Simulation summary

Calculations on monoclinic barium metavanadate (space group C2/m) with r2SCAN meta-GGA yield a V/N of 16.8 Å3/atom. Calculations on orthorhombic ScPb (space group Pnma) with r2SCAN meta-GGA yield a V/N of 25.2 Å3/atom. With SevenNet-0 (machine-learned potential), we obtain for rhombohedral HfSiC$_2$ (space group R3m) a V/N of 13.0 Å3/atom. Calculations on rhombohedral NiPtF$_6$ (space group R$\bar{3}$) with r²SCAN+rVV10 yield a V/N of 11.5 Å3/atom. When NiPtF6 (R-3) is measured, the volume is 12.00 Å³/atom (diffraction). With r²SCAN+U, we obtain for a random alloy of Ni1.5Fe0.5GeO4 (space group Fd-3m) a V/N of 10.2 Å3/atom. Calculations on monoclinic Ba$_3$Ag$_2$In$_3$ (space group C2/m) with r2SCAN meta-GGA yield a V/N of 33.9 Å3/atom. Calculations on tetragonal YIr$_2$Al$_9$ (space group I4$_1$/amd) with r2SCAN meta-GGA yield a V/N of 16.3 Å3/atom. With PET-OMAD-S+D3(BJ) (machine-learned potential), we obtain for C2MgN2Se2 (space group P21/c) (at 3 GPa) a V/N of 15.8 Å3/atom. With MACE-MPA-0 (machine-learned potential), we obtain for MoMnNi2 (space group I4/mmm) a V/N of 12.2 Å3/atom. Calculations on tetragonal TaVO$_5$ (space group P4/n) with r²SCAN+U yield a V/N of 13.0 Å3/atom. In experiments on TaVO5 (Pnma), the volume is 16.19 Å³/atom (diffraction). Calculations on orthorhombic V$_6$Mo$_5$Al (space group Immm) with r2SCAN meta-GGA yield a V/N of 14.3 Å3/atom. Calculations on orthorhombic CuPt$_4$ (space group Fmmm) with MACE-MPA-0 (machine-learned potential) yield a V/N of 15.0 Å3/atom. Calculations on triclinic sodium antimony disulfide (space group P1) with HSE06 hybrid DFT yield a V/N of 25.2 Å3/atom. Experiment gives NaSbS2 (P-1) a volume of 23.95 Å³/atom (diffraction). With r2SCAN meta-GGA, we obtain for tetragonal Lu$_2$RuO$_6$ (space group I4/mmm) a V/N of 12.4 Å3/atom. With DFT-LDA, we obtain for trigonal Pt$_2$Al$_3$ (space group P$\bar{3}$m1) (-2.4% uniaxial strain along [0001]) a V/N of 15.4 Å3/atom. With r²SCAN+D3(BJ)-ATM, we obtain for InSbTe3 (space group Cmc21) a V/N of 32.8 Å3/atom.